Simulation summary

compound  space group  case  theory  remark  result  expt.
CaHgO2  R-3m  -  PET-OMAD-S (machine-learned potential)  -  entropy at 298.15 K 107.28 J/(mol K)  -
CoInF₆  P1̄  -  r2SCAN+U  -  phonon entropy Sph(50 K) 16.8 J/(mol K); phonon entropy Sph(100 K) 56.0 J/(mol K); phonon entropy Sph(200 K) 135.2 J/(mol K); phonon entropy Sph(298 K) 197.6 J/(mol K); phonon entropy Sph(600 K) 324.0 J/(mol K); phonon entropy Sph(1000 K) 423.2 J/(mol K)  -
HfCo₄Ga₃  P4/mmm  -  r2SCAN  -  energy above the convex hull 17 meV per atom; cohesion energy 4.53 eV per atom; DOS(EF) 0.27 per eV per atom; unenhanced Sommerfeld coefficient γ 5.20 mJ/(mol K²); density 10.2 g/cm3; energy of formation including the spin-orbit interaction -0.308 eV per atom  -
alpha-titanium (Ti)  P6₃/mmc  -  PBEsol+DMFT  -  linear specific heat coefficient γ 2.659 mJ/(mol K²)  Sommerfeld coefficient = 3.3 mJ/(mol K²) (normal state)
Y₄CO₂N  I4/mmm  -  r2SCAN  -  energy above the convex hull 28 meV per atom; cohesion energy 6.60 eV per atom; DOS(EF) 0.17 per eV per atom; unenhanced Sommerfeld coefficient γ 3.28 mJ/(mol K²); density 5.85 g/cm3  -
La₃Ni₂Si₄  C2/m  -  r2SCAN  -  energy above the convex hull 18 meV per atom; cohesion energy 5.24 eV per atom; DOS(EF) 0.58 per eV per atom; unenhanced Sommerfeld coefficient γ 12.24 mJ/(mol K²); density 5.67 g/cm3  -
Fe₅CoIr₆  C2/m  -  r2SCAN  -  energy above the convex hull 35 meV per atom; cohesion energy 6.04 eV per atom; DOS(EF) 0.56 per eV per atom; unenhanced Sommerfeld coefficient γ 15.8 mJ/(mol K²); density 15.59 g/cm3; energy of formation including the spin-orbit interaction -0.137 eV per atom  -
La₂YScP₄  P2/m  -  r2SCAN  -  energy above the convex hull 55 meV per atom; cohesion energy 5.44 eV per atom; DOS(EF) 0.07 per eV per atom; unenhanced Sommerfeld coefficient γ 1.28 mJ/(mol K²); density 4.57 g/cm3  -
AuIrO₄  R3̄m  -  PET-MAD, harmonic, on a structure that the potential relaxed and DFT didn't  -  MLIP ratio of the top to the bottom of the first phonon gap (1 if gapless) 1.1; MLIP zero-point energy E_ZPE 66.8 meV per atom; MLIP vibrational entropy S_vib at 298 K 121.8 J/(mol K)  -
NiRhAs  P4/nmm  -  r2SCAN  -  isochoric heat capacity CV at T = 50 K 18.0 J/(mol K); isochoric heat capacity CV at T = 100 K 44.4 J/(mol K); isochoric heat capacity CV at T = 200 K 64.2 J/(mol K); isochoric heat capacity CV at T = 298 K 69.6 J/(mol K); isochoric heat capacity CV at T = 600 K 73.5 J/(mol K); isochoric heat capacity CV at T = 1000 K 74.4 J/(mol K)  -
amorphous Bi-doped TiO₂ (17 cation % Bi)  -  -  r2SCAN+rVV10  a learned potential made the glass  vibrational entropy at 300 K 2.27 k_B per atom; zero-point energy (ZPE) 70.5 meV per atom  -
HfMoB₂  Amm2  -  r2SCAN  -  energy above the convex hull 42 meV per atom; cohesion energy 6.86 eV per atom; DOS(EF) 0.12 per eV per atom; unenhanced Sommerfeld coefficient γ 1.16 mJ/(mol K²); density 10.78 g/cm3; energy of formation including the spin-orbit interaction -0.770 eV per atom  -
Ag₃Sn alloyed with Pd at 5 of 18 Ag positions and Al at 2 of 6 Sn positions  -  -  r2SCAN  it fails the test of stability  relative volume of formation -5.63 %; enthalpy of formation -0.2066 eV/atom; energy above competing phases 0.0972 eV/atom  -
Ti₅Mo₃  P4/mmm  -1.5% uniaxial strain parallel to [001]  PBEsol+DMFT  -  linear specific heat coefficient γ 35.536 mJ/(mol K²)  -
MnSb₄O₁₂  P1  -  r2SCAN+U, quasi-harmonic to first order, at constant pressure, with the electrons' part, if any  -  Cp(300 K) from r2SCAN+U 308 J/(mol K)  -
Ba7AsS5  Cmcm  -  r2SCAN+rVV10  -  energy above the convex hull 31 meV per atom; cohesion energy 4.74 eV per atom; DOS(EF) 0.22 per eV per atom; unenhanced Sommerfeld coefficient γ 6.6 mJ/(mol K²); density 4.42 g/cm3  -
Sc3ZrO  P4/mmm  -  r2SCAN  -  energy above the convex hull 110 meV per atom; cohesion energy 5.30 eV per atom; DOS(EF) 1.02 per eV per atom; unenhanced Sommerfeld coefficient γ 12.05 mJ/(mol K²); density 4.26 g/cm3  -
La2Pd6SbP  Pmmn  -  r2SCAN  -  energy above the convex hull 68 meV per atom; cohesion energy 4.71 eV per atom; DOS(EF) 0.38 per eV per atom; unenhanced Sommerfeld coefficient γ 8.9 mJ/(mol K²); density 8.58 g/cm3; energy of formation including the spin-orbit interaction -0.864 eV per atom  -
Co2NiPtCu6  Pm  -  PBEsol+DMFT  -  linear specific heat coefficient γ 92.78 mJ/(mol K²)  -
half-Heusler YNiSb  -  -  r2SCAN  -  equilibrium volume at 300 K 21.37 Å³/atom; density ρ at T = 300 K 6.98 g/cm3; B_static 98 GPa; bulk modulus at 0 K 97 GPa; bulk modulus at 300 K 94 GPa; Cp at 300 K 72.6 J/(mol K)  volume = 20.96 Å³/atom (diffraction)
NaErO2  R-3m  -  r2SCAN  -  phonon entropy Sph(50 K) 6.0 J/(mol K); phonon entropy Sph(100 K) 23.6 J/(mol K); phonon entropy Sph(200 K) 62.0 J/(mol K); phonon entropy Sph(298 K) 92.8 J/(mol K); phonon entropy Sph(600 K) 156.4 J/(mol K); phonon entropy Sph(1000 K) 206.0 J/(mol K)  -
1T-cobalt ditelluride  -  double counting: fixed, bands: r2scan, kelvin: 600  r2SCAN+DMFT at 600 K with a fixed double counting, paramagnetic  -  energy gap from paramagnetic DMFT 0.0 eV; DMFT mass enhancement 1.11; Sommerfeld coefficient γ per formula unit from DMFT 3.3 mJ/(mol K²); maximum persistent local magnetic moment along one axis in the paramagnetic state (DMFT) 0.04 μB; largest equal-time local moment ⟨m_z²⟩^(1/2) from dynamical mean-field theory (DMFT) 1.29 μB  CoTe2 (Pnnm): band gap = 0 eV (a metal, no gap), Sommerfeld coefficient = 12.45 mJ/(mol K²) (below 7 K, from the heat capacity, on a single crystal)
FeNi₅Zn₂C₂  I4/mmm  -  PBEsol+DMFT  -  linear specific heat coefficient γ 20.12 mJ/(mol K²)  -
1T-PdSe2  P-3m1  -  PBEsol+DMFT  -  linear specific heat coefficient γ 3.045 mJ/(mol K²)  -
TmPtGa  Pnma  -  r2SCAN  4f levels left out  energy above the convex hull 0.0 meV per atom; DOS(EF) 0.45 per eV per atom; unenhanced Sommerfeld coefficient γ 3.18 mJ/(mol K²); density 12.81 g/cm3; energy of formation including the spin-orbit interaction -1.222 eV per atom  -
TiHfGe  P4/nmm  -  PBEsol+DMFT  -  linear specific heat coefficient γ 5.859 mJ/(mol K²)  -
La3AgO5  P21/m  -  PET-MAD, harmonic, at constant volume, on a structure that the potential relaxed and DFT didn't  -  constant-volume heat capacity CV at 298 K (MLIP, harmonic approximation) 194.4 J/(mol K)  -
Sr4CuRh2O9  C2  -  r2SCAN+U  -  energy above the convex hull 0.0 meV per atom; DOS(EF) 0.27 per eV per atom; unenhanced Sommerfeld coefficient γ 10.2 mJ/(mol K²); density 5.85 g/cm3  -
Ca₃Al₄Si₆  P3̄m1  -  r2SCAN  -  energy above the convex hull 17 meV per atom; cohesion energy 4.10 eV per atom; DOS(EF) 0.12 per eV per atom; unenhanced Sommerfeld coefficient γ 3.6 mJ/(mol K²); density 2.41 g/cm3  -
YSc₂Pd₉  P4/mmm  -  r2SCAN  -  energy above the convex hull 4 meV per atom; cohesion energy 4.96 eV per atom; DOS(EF) 0.52 per eV per atom; unenhanced Sommerfeld coefficient γ 14.9 mJ/(mol K²); density 9.72 g/cm3  -
Ni₈Al  I4/mmm  lattice fixed to that of Cr₈Al  PBEsol+DMFT  -  linear specific heat coefficient γ 85.905 mJ/(mol K²)  -
Cs₂RbHgF₆  Fm3̄m  -  r2SCAN  -  energy above the convex hull 14 meV per atom; cohesion energy 3.11 eV per atom; DOS(EF) 0.63 per eV per atom; unenhanced Sommerfeld coefficient γ 14.8 mJ/(mol K²); density 5.06 g/cm3; energy of formation including the spin-orbit interaction -2.331 eV per atom  -